Measured properties

| compound | cell volume [Å³], experimental |
|---|---|
| CdSe (wurtzite, P63mc, 4 atoms per cell, 300 K) | 112.2 |
| ScPtGa (Pnma, 12 atoms per cell, Guinier powder XRD) | 205.4 |
| Ba2AgSi3 (Fddd, 96 atoms per cell) | 2525 |
| Cu2MnAl (L21, Fm-3m, Z = 4, 298 K) | 210.6 |
| Bi4Si3O12 (eulytite, I-43d, 76 atoms per cell) | 1083 |
| BeSO4 (I-4, 12 atoms per cell, diffraction) | 139.1 |
| Hg3Li (Ni3Sn type, P63/mmc, Z = 2) | 161.5 |
| Nd2MoSe2O10 (P-1, Z = 2, 293 K, diffraction) | 433.9 |
| MgB2 (P6/mmm, 3 atoms per cell, diffraction) | 29.04 |
| ZnH12C3S4N6O4 (Pca21, Z = 4, diffraction) | 1330 |
| La2MgCu2 (P4/mbm, Z = 2, diffraction) | 248.6 |
| CeSI (Pbca, Z = 8, source's Pcab axes a and b swapped to Pbca) | 748.3 |
| FeGeO3 (C2/c, 40 atoms per cell, diffraction) | 454.4 |
| NiSn (P63/mmc, Z = 2, diffraction) | 72.7 |
| Bi2BaNb2O9 (Aurivillius, I4/mmm, 28 atoms per cell) | 396.3 |
| NaGdS2 (R-3m, hexagonal axes, Z = 3, 304 K, diffraction) | 277.3 |
| ScInAu2 (Fm-3m, Z = 4) | 299.7 |
| NdIr5 (P6/mmm, Z = 1, diffraction) | 106.3 |
| BaTm2CuO5 (Pnma, Z = 4, diffraction) | 482.1 |
| LaSb2Au (P4/nmm, 8 atoms per cell, diffraction) | 205.3 |
| AgCN4H4 (P-1, Z = 2, 298 K, diffraction) | 206.7 |
| TlFe3H6S2O14 (R32, hexagonal axes, 78 atoms per cell, 183 K, diffraction) | 817.8 |
| InTb3C (cubic antiperovskite, Pm-3m, Z = 1) | 119 |
| PW2O8 (P212121, 44 atoms per cell, diffraction) | 602.4 |
| MgIn2S4 (Fd-3m, Z = 8, diffraction) | 1221 |
| Al2SnB2O6F2 (I41/amd, 104 atoms per cell, 296 K, diffraction) | 1433 |
| TmRh2Si2 (I4/mmm, 10 atoms per cell) | 158.4 |
| NpAgSeO5 (P21/c, Z = 4, 193 K, diffraction) | 471 |
| Mn2U (cF24, Fd-3m, 24 atoms per cell) | 367.1 |
| Ca(H2O)6I2 (P321, 21 atoms per cell) | 259.7 |
| TlBa2CuO5 (P4/mmm, 9 atoms per cell) | 142.1 |
| ScS (Fm-3m, Z = 4, Guinier powder X-ray diffraction) | 140 |